| Formula | Symmetry | Case | Theory | Remark | Result | expt. |
|---|---|---|---|---|---|---|
| W₃Nb | Pm3̄m | on the lattice of NbIr3 | PBE | doubtful | c11 37.25 GPa | - |
| ZrNiSe₂ | P3m1 | - | r2SCAN | - | D_calc 6.54 g/cm³; E_compound − E_competing phases 76 meV per atom; cohesive energy per atom 4.96 eV per atom | - |
| Sc₃Ag₂RbTe₆ | C2/m | - | HSE06 | - | calculated direct band gap 1.32 eV | - |
| 2H ε-GaSe | - | two-dimensional (2D) nanosheet, 4 layers | PET-OMat-S+D3(BJ) (machine-learned potential) | - | cleavage energy E_cl 0.30 J m-2 | - |
| K5CoO2Te | P4/mmm | - | r²SCAN+rVV10 | - | maximum atomic magnetic moment μ_max 1.68 μB; μ_0M 0.00 T; ferromagnetic stabilization energy relative to the lowest competing magnetic order -5 meV per magnetic atom | - |
| AlNbB₄ | Pmmm | +1.2% biaxial strain in the (100) plane | r²SCAN+rVV10 | - | mean density of states in a window of roughly ±0.2 eV centred on E_F 0.208 states/eV per atom | - |
| V₃Co₂O₁₀ | C2 | - | r2SCAN | - | maximum atomic magnetic moment μ_max 2.32 μB; μ_0M 0.25 T | - |
| MnAs₂O₆ | P3̄1m | -2.4% uniaxial strain along [11-20] | r²SCAN+rVV10 | - | highest spin magnetic moment among all atomic sites 4.582 μB | - |
| IrPdCs₂O₄ | C2/m | - | r2SCAN | - | D_calc 5.70 g/cm³; cohesive energy per atom 4.09 eV per atom | - |
| LaKTe₂ | R3̄m | - | PET-OMat-S (machine-learned potential) | - | atomic volume 39.7 Å3/atom | volume = 38.36 Å³/atom (diffraction) |
| Dy2Sc3S6 | C2/c | - | r2SCAN | - | smallest principal plasma frequency ħω_p 3.79 eV; solar absorption efficiency of a flat surface 53 %; daylight transmittance at a film thickness of 200 nm 8 %; middle principal plasma frequency normalised by the highest 0.90 | - |
| Al₂AgPSe₂ | I4̄m2 | temperature: 300, doping: 19 | r²SCAN with spin-orbit coupling | - | conductivity effective mass m*_c for 10¹⁹ cm⁻³ n-type doping at 300 K 0.31 mₑ; peak thermoelectric power factor (PF) for electrons at 300 K with a constant relaxation time of 10 fs 2.7 μW/(cm K²); doping-optimised n-type power factor along the most favourable axis at 300 K for a 10 fs scattering time 4.0 μW/(cm K²); transport effective mass at a hole density of 10¹⁹ cm⁻³ and 300 K 1.20 mₑ; power factor S²σ at optimal hole doping at 300 K for a relaxation time of 10 fs 37.3 μW/(cm K²); best-axis power factor S²σ at optimal hole doping at 300 K for a relaxation time of 10 fs 54.6 μW/(cm K²) | - |